{"compound": "Sc2 Y1 Zr1", "space_group": "C2/m", "method": "r²SCAN", "cell volume per atom [Å³ per atom]": 26.6}
{"compound": "ZrRu(100) (Pm-3m)/WO3(001) (P4/nmm)", "method": "r2SCAN+rVV10", "remark": "this method failed a lab check: work of separation", "ideal work of separation [J/m^2]": 2.99}
{"compound": "V(SO4)2", "space_group": "C2/m", "method": "r2SCAN+U+rVV10", "F_vib(50 K) [meV atom⁻¹]": 96, "F_vib(100 K) [meV atom⁻¹]": 94, "F_vib(200 K) [meV atom⁻¹]": 86, "F_vib(298 K) [meV atom⁻¹]": 72, "F_vib(600 K) [meV atom⁻¹]": -2, "F_vib(1000 K) [meV atom⁻¹]": -151}
{"compound": "Ca1 Si2", "space_group": "P63mc", "method": "r²SCAN", "Ca 3d contribution to N(EF) in states per eV per Ca atom": 0.15, "Si 3p contribution to N(EF) in states per eV per Si atom": 0.065}
{"compound": "Ga6 Sc2 Zr1", "space_group": "P6/mmm", "method": "r²SCAN", "wavelength of the dip in reflectivity [nm]": 620, "dip reflectance [%]": 51}
{"compound": "Cl6 Li1 Na1 Sn2", "space_group": "R3", "method": "r²SCAN", "lowest zone-centre optic mode frequency (negative when imaginary) [cm-1]": 46.49, "average ε∞": 3.165, "orientationally averaged refractive index in the long-wavelength limit": 1.779, "linear birefringence (e-ray index minus o-ray index)": -0.019}
{"compound": "In4 Ta1 Ti5", "space_group": "P4/mmm", "method": "r²SCAN", "cell volume per atom [Å³ per atom]": 19.0}
{"compound": "spurrite (Ca5Si2O8(CO3))", "system": "La dopant on a Ca site, 4e site (0.04, 0.06, 0.26)", "method": "r2SCAN with HSE06 band edges", "PL band width W(300 K) for hole capture by the -1 state [eV]": 1.01}
{"compound": "Sr4BiSbO", "space_group": "I4mm", "method": "r2SCAN+rVV10", "⟨V_Bader⟩(Sr) [Å3]": 20.6, "⟨V_Bader⟩(Bi) [Å3]": 59.8, "⟨V_Bader⟩(Sb) [Å3]": 56.1, "⟨V_Bader⟩(O) [Å3]": 17.5}
{"compound": "O3 P1 Rb3 S1", "space_group": "R3c", "method": "HSE", "computed smallest direct gap [eV]": 4.67, "computed fundamental gap including spin–orbit effects [eV]": 4.66}
{"compound": "Ge3 La3 Pd2", "space_group": "Cmcm", "method": "r²SCAN", "electric field gradient Vzz at Pd [×10²¹ V/m²]": 16.8, "Pd quadrupolar asymmetry parameter ηQ": 0.14, "size of the Pd NMR quadrupolar coupling CQ [MHz]": 268, "max. NQR freq. (Pd) [MHz]": 80.1}
{"compound": "Cl6 In1 Li2 Sc1", "space_group": "R-3", "method": "r2SCAN+rVV10", "Sc–Cl nearest-neighbor distance [Å]": 2.49, "Li–Cl nearest-neighbor distance [Å]": 2.50, "In–Cl nearest-neighbor distance [Å]": 3.15}
{"compound": "Zn2GeSiAs4", "space_group": "I-42m", "system": "at 300 K", "method": "r²SCAN", "lattice thermal conductivity along the a axis within a single 100 nm grain [W m⁻¹ K⁻¹]": 9.5, "single-grain lattice thermal conductivity κl (b axis, 100 nm grain) [W m⁻¹ K⁻¹]": 9.5, "single-grain lattice thermal conductivity κl (c axis, 100 nm grain) [W m⁻¹ K⁻¹]": 6.7}
{"compound": "SrCu(SeO3)2", "space_group": "C2/c", "method": "r²SCAN", "F_vib(50 K) [meV atom⁻¹]": 63, "F_vib(100 K) [meV atom⁻¹]": 60, "F_vib(200 K) [meV atom⁻¹]": 48, "F_vib(298 K) [meV atom⁻¹]": 27, "F_vib(600 K) [meV atom⁻¹]": -72, "F_vib(1000 K) [meV atom⁻¹]": -260}
{"compound": "Cl2 I1 Na1", "space_group": "P63/mmc", "method": "GGA-PBEsol", "ε(0)": 7.1}
{"compound": "BaSrPbSi3O9", "space_group": "P-1", "system": "temperature: 300", "method": "Boltzmann equation in PET-MAD, on a structure that the potential relaxed and DFT didn't", "average lattice thermal conductivity at room temperature from the Boltzmann transport equation with a machine-learned potential [W m⁻¹ K⁻¹]": 1.42, "average isotopically pure lattice thermal conductivity at room temperature (BTE, machine-learning potential) [W m⁻¹ K⁻¹]": 1.43, "average phonon linewidth-to-frequency ratio at room temperature from the Boltzmann transport equation with a machine-learned interatomic potential [%]": 2.39, "wave-like tunneling fraction of κL at room temperature from the Boltzmann transport equation with a machine learning potential [%]": 17.60, "four-phonon scattering fraction for heat-carrying phonons at room temperature (BTE, MLIP) [%]": 6.8, "thermal-conductivity-weighted median phonon mean free path at room temperature from the BTE with a machine-learning interatomic potential [nm]": 13.9}
{"compound": "Hf1 N2 Y1", "space_group": "R-3m", "method": "r²SCAN", "ε″ (interband, 0.5 eV)": 21, "ε″ (interband, 0.75 eV)": 8.1, "ε″ (interband, 1 eV)": 3.0, "ε″ (interband, 1.25 eV)": 1.6, "ε″ (interband, 1.5 eV)": 1.0, "ε″ (interband, 2 eV)": 0.50}
{"compound": "Al4 C1 Cs1 Te6 Y1", "space_group": "F-43m", "method": "r2SCAN+rVV10", "D_calc [g/cm3]": 4.75, "cohesive energy [eV atom⁻¹]": 4.01}
{"compound": "Al1 C2 Hf1 Ta2", "space_group": "P63/mmc", "method": "r²SCAN", "specific surface energy of the easiest face in its most favourable termination [J/m^2]": 2.20, "WF of the most easily formed facet in its most stable termination [eV]": 4.00}
{"compound": "Bi2 Cs3 Na2 Rb1", "space_group": "P3m1", "method": "r2SCAN+rVV10", "computed VBM–CBM gap [eV]": 0.43}
{"compound": "Ge6 N11 Y3", "space_group": "P4bm", "method": "an independent-particle absorption spectrum (r2SCAN, shifted to HSE06's gap)", "computed absorption onset offset E_onset − Eg [eV]": 0.28, "birefringence value (Δn) at λ = 589 nm": 0.016, "n at 589 nm": 2.30}
{"compound": "In1 Ir2 La2", "space_group": "Immm", "method": "r²SCAN", "⟨V_Bader⟩(La) [Å3]": 21.9, "⟨V_Bader⟩(Ir) [Å3]": 26.2, "⟨V_Bader⟩(In) [Å3]": 22.4}
{"compound": "F4 K2 Pb1", "space_group": "Pbam", "method": "r²SCAN", "splitting of the top two valence bands [eV]": 0.00}
{"compound": "Ba2 Cu1 Pd1 Sb2", "space_group": "P-6m2", "method": "r2SCAN+rVV10", "plasma frequency [eV]": 3.12, "r.m.s. Fermi speed [×10⁵ m/s]": 6.72, "ρ0λ product [×10⁻¹⁶ Ω m²]": 35.6, "lowest plasma frequency ωp [eV]": 0.19, "largest intraband plasma frequency [eV]": 3.82, "ρλ product along the best axis [×10⁻¹⁶ Ω m²]": 23.8}
{"compound": "Bi1 Ca2 Sb1 Zn1", "space_group": "Cmc21", "method": "r2SCAN+rVV10 and r2SCAN", "remark": "signs depend on the cell's orientation", "piezoelectric coefficient d15 [pC/N]": -2.5, "piezoelectric coefficient d24 [pC/N]": -12.0, "piezoelectric coefficient d31 [pC/N]": -7.7, "piezoelectric coefficient d32 [pC/N]": -12.7, "piezoelectric coefficient d33 [pC/N]": 34.5}
{"compound": "Mo1 Ru1 Ta1 W1", "space_group": "P4mm", "method": "r²SCAN", "electronic density of states near the Fermi level (within about 0.2 eV) [states/eV per atom]": 0.644, "Fermi velocity averaged over the Fermi surface [10⁵ m/s]": 3.722, "ħω_p (directional average) [eV]": 4.021, "unscreened plasma energy in the basal plane [eV]": 4.238, "Drude plasma energy ħω_p along the c axis [eV]": 3.546, "ρ × λ (directional average) [10⁻¹⁶ Ω m²]": 14.47}
{"compound": "B4 Bi2 Cu5 O14", "space_group": "P-1", "system": "for T = 300 K", "method": "r²SCAN", "volumetric heat capacity at constant volume [MJ/(m³ K)]": 2.36}
{"compound": "Al1 Nb1 Ni2(110)", "space_group": "P4/mmm", "system": "t_film = 17.6 Å", "method": "HSE", "computed VBM–CBM gap [eV]": 0.00, "experiment": "bulk Al1 Nb1 Ni2 (Fm-3m): band gap = 0 eV (a metal, no gap)"}
{"compound": "Fe1 P1 Pt5", "space_group": "P4/mmm", "method": "r²SCAN", "maximum integrated spin magnetization within an atomic sphere [μB]": 3.69}
{"compound": "O7 Sr3 Ta2", "space_group": "I4/mmm", "method": "r2SCAN, from the optical spectrum", "free-carrier plasma frequency ωp [eV]": 3.61}
{"compound": "orthorhombic Ba2SiO4", "method": "r²SCAN", "VBM shift per unit temperature at room temperature excluding lattice expansion [meV/K]": 0.71, "fixed-lattice zero-point renormalisation of the valence band edge [meV]": 343, "VBM renormalization at room temperature without thermal expansion [meV]": 477}
{"compound": "Ba2 Pt3 Zn1", "space_group": "Pmm2", "method": "r²SCAN", "real part ε1 of the complex permittivity for 633 nm light": 7.4, "imaginary part of the dielectric constant at a wavelength of 633 nm": 14}